Within r2SCAN, Y2ZnAl [Fm-3m] is found to have an energy above hull of 5 meV/atom, a cohesive energy of 3.75 eV/atom, a states at Fermi level of 0.56 per eV per atom, an unenhanced Sommerfeld coefficient of 5.24 mJ/(mol K²) and a density of 4.85 g/cm³. TiVH4 [P4/mmm] was studied in r2SCAN, where its energy above hull equals 2 meV/atom, its cohesive energy equals 3.53 eV/atom, its states at Fermi level equals 0.26 per eV per atom, its unenhanced Sommerfeld coefficient equals 3.66 mJ/(mol K²) and its density equals 4.15 g/cm³. Within r2SCAN, NaMnFeS3 [P2_1/m] is found to have an energy above hull of 40 meV/atom, a cohesive energy of 3.92 eV/atom, a states at Fermi level of 0.20 per eV per atom, an unenhanced Sommerfeld coefficient of 2.88 mJ/(mol K²) and a density of 3.11 g/cm³. VRh6Ga5 [Cmmm] was studied in r2SCAN, where its energy above hull equals 3 meV/atom, its cohesive energy equals 4.98 eV/atom, its states at Fermi level equals 0.32 per eV per atom, its unenhanced Sommerfeld coefficient equals 9.1 mJ/(mol K²) and its density equals 10.33 g/cm³. YAgAu [P4/nmm] was studied in r2SCAN, where its energy above hull equals 6 meV/atom, its cohesive energy equals 4.12 eV/atom, its states at Fermi level equals 0.33 per eV per atom, its unenhanced Sommerfeld coefficient equals 2.34 mJ/(mol K²), its density equals 10.3 g/cm³ and its formation energy with spin-orbit coupling equals -0.653 eV/atom. trilayer nickelate Nd4Ni3O10 [P2_1/c] was studied in r²SCAN+U, where its energy above hull equals 3 meV/atom, its states at Fermi level equals 0.12 per eV per atom, its unenhanced Sommerfeld coefficient equals 4.8 mJ/(mol K²), its density equals 7.48 g/cm³ and its net moment without 4f moments equals 4 μB per formula unit. Within r2SCAN, Sc3Mn3Al7Si5 [P63/mmc] is found to have an energy above hull of 9 meV/atom, a cohesive energy of 4.37 eV/atom, a states at Fermi level of 0.14 per eV per atom, an unenhanced Sommerfeld coefficient of 5.9 mJ/(mol K²) and a density of 3.95 g/cm³. MgTiPt14 [P4/mmm] was studied in r2SCAN, where its energy above hull equals 40 meV/atom, its cohesive energy equals 5.77 eV/atom, its states at Fermi level equals 1.05 per eV per atom, its unenhanced Sommerfeld coefficient equals 39.8 mJ/(mol K²), its density equals 19.15 g/cm³ and its formation energy with spin-orbit coupling equals -0.388 eV/atom. Within r2SCAN, ThCr2Si2-type BaCo2As2 is found to have an energy above hull of 0.0 meV/atom, a cohesive energy of 4.08 eV/atom, a states at Fermi level of 0.59 per eV per atom, an unenhanced Sommerfeld coefficient of 6.95 mJ/(mol K²) and a density of 6.81 g/cm³. As measured, it has a Sommerfeld coefficient of 44.4 mJ/(mol K²) (below 10 K, by relaxation calorimetry, on a single crystal). Within r2SCAN, Mg3AgIn2 [P4/mmm] is found to have an energy above hull of 18 meV/atom, a cohesive energy of 2.28 eV/atom, a states at Fermi level of 0.36 per eV per atom, an unenhanced Sommerfeld coefficient of 5.10 mJ/(mol K²) and a density of 5.37 g/cm³. Ba2Pd2Ga [Fdd2] was studied in r2SCAN, where its energy above hull equals 20 meV/atom, its cohesive energy equals 3.66 eV/atom, its states at Fermi level equals 0.65 per eV per atom, its unenhanced Sommerfeld coefficient equals 7.65 mJ/(mol K²) and its density equals 6.92 g/cm³. Ba2PdAu3Al4 [P-4m2] was studied in r2SCAN, where its energy above hull equals 77 meV/atom, its cohesive energy equals 3.94 eV/atom, its states at Fermi level equals 0.55 per eV per atom, its unenhanced Sommerfeld coefficient equals 13.0 mJ/(mol K²), its density equals 8.02 g/cm³ and its formation energy with spin-orbit coupling equals -0.685 eV/atom. Within r2SCAN, Fe13Co3 [P4/mmm] is found to have an energy above hull of 7 meV/atom, a cohesive energy of 4.77 eV/atom, a states at Fermi level of 0.45 per eV per atom, an unenhanced Sommerfeld coefficient of 17.0 mJ/(mol K²) and a density of 8.15 g/cm³. Within r2SCAN, Zr3CNS [P-3m1] is found to have an energy above hull of 89 meV/atom, a cohesive energy of 7.00 eV/atom, a states at Fermi level of 0.30 per eV per atom, an unenhanced Sommerfeld coefficient of 4.26 mJ/(mol K²) and a density of 6.42 g/cm³. V3Zn3N [Fd-3m] was studied in r2SCAN, where its energy above hull equals 48 meV/atom, its cohesive energy equals 3.82 eV/atom, its states at Fermi level equals 0.65 per eV per atom, its unenhanced Sommerfeld coefficient equals 10.78 mJ/(mol K²) and its density equals 7.23 g/cm³. CaCuMg6O8 [P4/mmm] was studied in r²SCAN+U, where its energy above hull equals 102 meV/atom, its states at Fermi level equals 0.04 per eV per atom, its unenhanced Sommerfeld coefficient equals 1.6 mJ/(mol K²) and its density equals 3.94 g/cm³. Within r2SCAN, HfTa3C4 [Pm-3m] is found to have an energy above hull of 11 meV/atom, a cohesive energy of 8.39 eV/atom, a states at Fermi level of 0.27 per eV per atom, an unenhanced Sommerfeld coefficient of 5.12 mJ/(mol K²), a density of 14.02 g/cm³ and a formation energy with spin-orbit coupling of -0.794 eV/atom. SrMgPt2In [I-4m2] was studied in r2SCAN, where its energy above hull equals 34 meV/atom, its cohesive energy equals 4.31 eV/atom, its states at Fermi level equals 0.40 per eV per atom, its unenhanced Sommerfeld coefficient equals 4.65 mJ/(mol K²), its density equals 9.20 g/cm³ and its formation energy with spin-orbit coupling equals -0.829 eV/atom. NiCu2Zn [I-4m2] was studied in r2SCAN, where its energy above hull equals 27 meV/atom, its cohesive energy equals 3.58 eV/atom, its states at Fermi level equals 0.30 per eV per atom, its unenhanced Sommerfeld coefficient equals 2.88 mJ/(mol K²) and its density equals 9.05 g/cm³. NiCoS4 [C2/m] was studied in r²SCAN+rVV10, where its energy above hull equals 100 meV/atom, its cohesive energy equals 4.08 eV/atom, its states at Fermi level equals 0.26 per eV per atom, its unenhanced Sommerfeld coefficient equals 3.72 mJ/(mol K²) and its density equals 4.49 g/cm³. La3RuAu2 [Cmmm] was studied in r2SCAN, where its energy above hull equals 73 meV/atom, its cohesive energy equals 4.77 eV/atom, its states at Fermi level equals 0.66 per eV per atom, its unenhanced Sommerfeld coefficient equals 9.36 mJ/(mol K²), its density equals 9.94 g/cm³ and its formation energy with spin-orbit coupling equals -0.626 eV/atom. Within r2SCAN, CsRuIrAs2 [I-4m2] is found to have an energy above hull of 0.0 meV/atom, a cohesive energy of 4.55 eV/atom, a states at Fermi level of 0.22 per eV per atom, an unenhanced Sommerfeld coefficient of 2.60 mJ/(mol K²), a density of 7.86 g/cm³ and a formation energy with spin-orbit coupling of -0.574 eV/atom. Tl2U2TiSe6 [C2/m] was studied in r²SCAN+rVV10, where its energy above hull equals 51 meV/atom, its cohesive energy equals 4.65 eV/atom, its states at Fermi level equals 0.28 per eV per atom, its unenhanced Sommerfeld coefficient equals 7.4 mJ/(mol K²), its density equals 7.21 g/cm³ and its formation energy with spin-orbit coupling equals -1.175 eV/atom. Within r2SCAN, Ba2Au3Ga4Sb [P-4m2] is found to have an energy above hull of 67 meV/atom, a cohesive energy of 3.43 eV/atom, a states at Fermi level of 0.33 per eV per atom, an unenhanced Sommerfeld coefficient of 7.8 mJ/(mol K²), a density of 8.88 g/cm³ and a formation energy with spin-orbit coupling of -0.619 eV/atom.